Crystal	Space group	System	Functional	Volume [A^3/atom]	experiment
WCu4	I4/m	-	DFT (LDA)	11.9	-
dimolybdenum nitride (Mo<sub>2</sub>N)	I4<sub>1</sub>/amd	-	DFT-r2SCAN	11.9	volume 11.76 Å³/atom (diffraction)
ordered In<sub>0.2</sub>Ga<sub>0.8</sub>P<sub>0.6</sub>As<sub>0.4</sub>	R3m	uniaxial strain ε = +1% along [11-20]	DFT-PBEsol	22.3	-
VGeO<sub>4</sub>	I-4	-	DFT-PBEsol	18.3	-
Ca2LaZn6	P6/mmm	-	DFT-r2SCAN	22.2	-
SrRhGe	P213	-	DFT-r2SCAN	23.8	-
K<sub>2</sub>U<sub>2</sub>MoO<sub>10</sub>	P2<sub>1</sub>/c	-	DFT-r2SCAN	17.5	volume 17.03 Å³/atom (diffraction)
AlB4N5	I-4m2	+2% uniaxial strain along [110]	PET-MAD-S 1.6 (machine-learned potential)	6.8	-
KAgTa<sub>2</sub>Si<sub>4</sub>O<sub>14</sub>	P2<sub>1</sub>	-	DFT-r2SCAN	13.0	-
Na<sub>8</sub>GeAs<sub>4</sub>	Fd-3m	-	DFT-r2SCAN	24.9	-
Pd<sub>2</sub>Au<sub>3</sub>	Cmcm	-	DFT-r2SCAN	16.5	-
MgHfTa	Cmme	-	DFT-r2SCAN	20.5	-
Hf<sub>4</sub>CN<sub>3</sub>	Cmmm	-	DFT (LDA)	11.4	-
ullmannite-type IrSbSe	P213	-	SCAN	19.8	-
VPd5Pt6	Immm	-	DFT-r2SCAN	14.9	-
B1 zinc telluride	-	-	OFR2	22.7	ZnTe (F-43m): volume 28.08 Å³/atom (diffraction)
TiV<sub>2</sub>Si<sub>6</sub>	C222	-	SevenNet-l3i5 (machine-learned potential)	13.2	-
rock-salt carborundum	-	-	DFT-r2SCAN	8.2	SiC (R3m): volume 10.35 Å³/atom (diffraction)
K<sub>2</sub>Br<sub>3</sub>F<sub>6</sub>	C2/c	-	DFT-r2SCAN	23.2	-
distrontium stannate (Sr<sub>2</sub>SnO<sub>4</sub>)	P2<sub>1</sub>/c	uniaxial strain ε = +0.8% along [010]	DFT-r2SCAN	16.6	-
Zr<sub>2</sub>Cu<sub>2</sub>In	Cmmm	-	DFT-r2SCAN	18.1	-
RbNa<sub>2</sub>Al<sub>3</sub>Ti<sub>6</sub>N<sub>12</sub>	P-3m1	-	r²SCAN+rVV10	10.3	-
Sc2GaN	R-3m	-	DFT-r2SCAN	15.7	-
ordered Cs<sub>0.5</sub>K<sub>0.5</sub>ZnSb<sub>0.75</sub>P<sub>0.25</sub>	Cm	uniaxial strain ε = +1.6% along [001]	SevenNet-0+D3(BJ) (machine-learned potential)	30.9	-
Cu<sub>2</sub>ZnSiS<sub>3</sub>Se	Cm	-	r²SCAN+SOC	18.6	-
Zr<sub>4</sub>N<sub>2</sub>SbS	P-6m2	-	DFT-PBEsol	15.7	-
AcAgS<sub>2</sub>	P2<sub>1</sub>/c	-	DFT-r2SCAN	24.5	-
H<sub>3</sub>O<sub>2</sub>	C2/c	-	r²SCAN+rVV10	7.7	-
magnesium titanium phosphate (MgTi<sub>4</sub>(PO<sub>4</sub>)<sub>6</sub>)	R-3	-	DFT-r2SCAN	12.5	-
Cs3Ag2HgCl9	P-3m1	-	r²SCAN+rVV10	27.4	-
AlIr2O6	Pbcn	-	DFT-r2SCAN	10.0	-
Hg<sub>3</sub>GeTe<sub>5</sub>	C222<sub>1</sub>	-	r²SCAN+rVV10	34.1	-